Simulation summary

* SrAg2F8 (I422): DFT (r2SCAN) calculated band gap 2.0 eV
* ReSeS (F-43m): HSE06 with spin-orbit coupling calculated band gap 1.0 eV [measured: ReSeS (alloy, P-1): optical gap = 1.39 eV (exciton peak in optical absorption)]
* CdIn₃GeN₅ (C222₁): hybrid DFT (HSE06) calculated band gap 0.9 eV
* MgZr₃N (Pmmm): HISS calculated band gap 0.0 eV
* GdCu₂O₄ (I4₁/a): HISS calculated band gap 0.0 eV
* Ag2NbO2(PO4) (C2/m): hybrid DFT (HSE06) calculated band gap 4.1 eV
* SrCaH4 (Pnma): hybrid DFT (HSE06) calculated band gap 4.1 eV
* Y₂AlTe (Cmcm): DFT (r2SCAN) calculated band gap 0.0 eV
* Ce₆Mg₂₃Ge (Fm-3m): DFT (r2SCAN) calculated band gap 0.0 eV
* Ga₂SeTe₂ (Imm2), under uniaxial strain of +1.5% in the [100] direction: hybrid DFT (HSE06) calculated band gap 1.9 eV [measured: unstrained Ga2SeTe2 (defect zincblende with ordered vacancy planes, F-43m): band gap = 1.22 eV (optical transmission and reflectance)]
* SnPtS₂Te₂ (P2/m), -2.4% (001) biaxial strain: DFT-LDA calculated band gap 0.0 eV
* Ni₃Pt (Pmmn): hybrid DFT (HSE06) calculated band gap 0.0 eV
* CaBiSe₂Br (C2/m), +1.5% (001) biaxial strain: DFT-LDA calculated band gap 1.3 eV
* K₂VF₅ (Immm): hybrid DFT (HSE06) calculated band gap 3.7 eV
* Y₂ZrAl₆ (P6/mmm): HISS calculated band gap 0.0 eV
* In₂AlP₃ (I-4m2): GW (G₀W₀@r²SCAN) calculated band gap 2.2 eV